{"compound": "Ni3Rh", "space_group": "Pm-3m", "method": "PBEsol+DMFT", "electronic heat capacity coefficient γ [mJ/(mol K²)]": 30.596}
{"compound": "monoclinic Ni2CuAuSe8", "space_group": "C2/m", "system": "constrained to the Ni2CuAuTe8 lattice", "method": "PBEsol+DMFT", "electronic heat capacity coefficient γ [mJ/(mol K²)]": 17.88}
{"compound": "ScZrRuRh", "space_group": "F-43m", "method": "PBEsol+DMFT", "electronic heat capacity coefficient γ [mJ/(mol K²)]": 3.628}
{"compound": "orthorhombic SO2", "space_group": "Aea2", "method": "r2SCAN+rVV10", "vibrational entropy (50 K) [J/(mol K)]": 15.9, "vibrational entropy (100 K) [J/(mol K)]": 39.9, "vibrational entropy (200 K) [J/(mol K)]": 71.7, "vibrational entropy (298 K) [J/(mol K)]": 93.0, "vibrational entropy (600 K) [J/(mol K)]": 135.0, "vibrational entropy (1000 K) [J/(mol K)]": 169.8}
{"compound": "cubic B2O3", "space_group": "I2_13", "system": "at: H", "method": "r2SCAN, harmonic", "ratio of the lowest phonon gap's upper edge to its lower (1 if there is no gap) by r2SCAN": 1.74, "zero-point energy by r2SCAN [meV per atom]": 133.1, "vibrational entropy at 298 K by r2SCAN [J/(mol K)]": 76.0, "lowest phonon at H (negative if imaginary) by r2SCAN [cm⁻¹]": 5, "measured": "B2O3 (hexagonal, P3121): standard entropy 53.97 J/(mol K) (298 K)"}
{"compound": "tetragonal Sr2Pd4AsP3", "space_group": "P-4m2", "method": "r2SCAN meta-GGA", "energy above hull [meV/atom]": 60, "cohesive energy [eV/atom]": 4.14, "states at Fermi level [per eV per atom]": 0.48, "unenhanced Sommerfeld coefficient [mJ/(mol K²)]": 11.2, "density [g/cm³]": 6.87}
{"compound": "tetragonal LaCuAlGe2", "space_group": "I-4m2", "method": "r2SCAN meta-GGA", "energy above hull [meV/atom]": 54, "cohesive energy [eV/atom]": 4.37, "states at Fermi level [per eV per atom]": 0.39, "unenhanced Sommerfeld coefficient [mJ/(mol K²)]": 4.65, "density [g/cm³]": 6.43}
{"compound": "Ta2V3Si", "space_group": "P63/mmc", "method": "r2SCAN, harmonic, at constant volume", "harmonic heat capacity at 298 K by r2SCAN [J/(mol K)]": 136.2}
{"compound": "rhombohedral Ba3Te2O9", "space_group": "R-3c", "method": "r2SCAN meta-GGA", "isochoric heat capacity (50 K) [J/(mol K)]": 73, "isochoric heat capacity (100 K) [J/(mol K)]": 141, "isochoric heat capacity (200 K) [J/(mol K)]": 228, "isochoric heat capacity (298 K) [J/(mol K)]": 276, "isochoric heat capacity (600 K) [J/(mol K)]": 326, "isochoric heat capacity (1000 K) [J/(mol K)]": 340}
{"compound": "tetragonal SrTi2C2", "space_group": "I4/mmm", "method": "PBEsol+DMFT", "electronic heat capacity coefficient γ [mJ/(mol K²)]": 6.205}
{"compound": "orthorhombic TiCu2Zn2", "space_group": "Immm", "method": "r2SCAN meta-GGA", "energy above hull [meV/atom]": 83, "cohesive energy [eV/atom]": 3.19, "states at Fermi level [per eV per atom]": 0.46, "unenhanced Sommerfeld coefficient [mJ/(mol K²)]": 5.45, "density [g/cm³]": 7.51}
{"compound": "tetragonal Ni4InSn2Sb", "space_group": "I4/mmm", "method": "PBEsol+DMFT", "electronic heat capacity coefficient γ [mJ/(mol K²)]": 14.896}
{"compound": "orthorhombic Pd5Al6", "space_group": "Immm", "method": "r2SCAN meta-GGA", "energy above hull [meV/atom]": 43, "cohesive energy [eV/atom]": 4.65, "states at Fermi level [per eV per atom]": 0.30, "unenhanced Sommerfeld coefficient [mJ/(mol K²)]": 7.9, "density [g/cm³]": 7.01}
{"compound": "rhombohedral Mn2Fe4GeSi", "space_group": "R-3m", "method": "r2SCAN meta-GGA", "energy above hull [meV/atom]": 110, "cohesive energy [eV/atom]": 4.29, "states at Fermi level [per eV per atom]": 0.53, "unenhanced Sommerfeld coefficient [mJ/(mol K²)]": 10.00, "density [g/cm³]": 7.73}
{"compound": "cubic Ba2InTaO6", "space_group": "Fm-3m", "method": "r2SCAN meta-GGA", "vibrational entropy (50 K) [J/(mol K)]": 21, "vibrational entropy (100 K) [J/(mol K)]": 75, "vibrational entropy (200 K) [J/(mol K)]": 175, "vibrational entropy (298 K) [J/(mol K)]": 251, "vibrational entropy (600 K) [J/(mol K)]": 407, "vibrational entropy (1000 K) [J/(mol K)]": 530}
{"compound": "hexagonal MnNiGa", "space_group": "P6_3/mmc", "method": "r2SCAN meta-GGA", "energy above hull [meV/atom]": 0.0, "cohesive energy [eV/atom]": 3.94, "states at Fermi level [per eV per atom]": 0.39, "unenhanced Sommerfeld coefficient [mJ/(mol K²)]": 2.76, "density [g/cm³]": 7.83}
{"compound": "tetragonal V2W3Ru", "space_group": "I4_1/amd", "method": "r2SCAN meta-GGA", "energy above hull [meV/atom]": 89, "cohesive energy [eV/atom]": 6.69, "states at Fermi level [per eV per atom]": 0.64, "unenhanced Sommerfeld coefficient [mJ/(mol K²)]": 9.00, "density [g/cm³]": 14.24, "formation energy with spin-orbit coupling [eV/atom]": -0.087}
{"compound": "amorphous Si0.36H0.27B0.21N0.16 (2.413 g/cm3)", "method": "r2SCAN+rVV10", "remark": "a learned potential made the glass", "vibrational entropy at 300 K [k_B per atom]": 1.26, "zero-point energy [meV/atom]": 137}
{"compound": "TiNb3", "space_group": "P4/mmm", "method": "r2SCAN meta-GGA", "energy above hull [meV/atom]": 41, "cohesive energy [eV/atom]": 5.95, "states at Fermi level [per eV per atom]": 1.47, "unenhanced Sommerfeld coefficient [mJ/(mol K²)]": 13.88, "density [g/cm³]": 7.59, "measured": "Ti0.25Nb0.75 (alloy, Im-3m): Sommerfeld coefficient 10.4 mJ/(mol K²) (low-temperature specific heat)"}
{"compound": "SrMn(SO4)2", "space_group": "R-3", "method": "r2SCAN+U", "vibrational entropy (50 K) [J/(mol K)]": 19, "vibrational entropy (100 K) [J/(mol K)]": 71, "vibrational entropy (200 K) [J/(mol K)]": 162, "vibrational entropy (298 K) [J/(mol K)]": 233, "vibrational entropy (600 K) [J/(mol K)]": 395, "vibrational entropy (1000 K) [J/(mol K)]": 533}
{"compound": "tetragonal LaFe2P2", "space_group": "I4/mmm", "method": "r2SCAN meta-GGA", "energy above hull [meV/atom]": 7, "cohesive energy [eV/atom]": 4.92, "states at Fermi level [per eV per atom]": 0.43, "unenhanced Sommerfeld coefficient [mJ/(mol K²)]": 5.00, "density [g/cm³]": 6.14, "measured": "Sommerfeld coefficient 19.3 mJ/(mol K²) (by heat capacity, on a polycrystal)"}
{"compound": "Y2CoRu3P4", "space_group": "C222", "system": "+2% biaxial strain in the (001) plane", "method": "PBEsol+DMFT", "electronic heat capacity coefficient γ [mJ/(mol K²)]": 22.04}
{"compound": "orthorhombic Mn2Al", "space_group": "Fmmm", "method": "PBEsol+DMFT", "electronic heat capacity coefficient γ [mJ/(mol K²)]": 7.860}
{"compound": "hexagonal SrRh6Sn3Sb", "space_group": "P-6m2", "method": "r2SCAN meta-GGA", "energy above hull [meV/atom]": 0.0, "cohesive energy [eV/atom]": 4.81, "states at Fermi level [per eV per atom]": 0.35, "unenhanced Sommerfeld coefficient [mJ/(mol K²)]": 9.2, "density [g/cm³]": 9.67, "formation energy with spin-orbit coupling [eV/atom]": -0.551}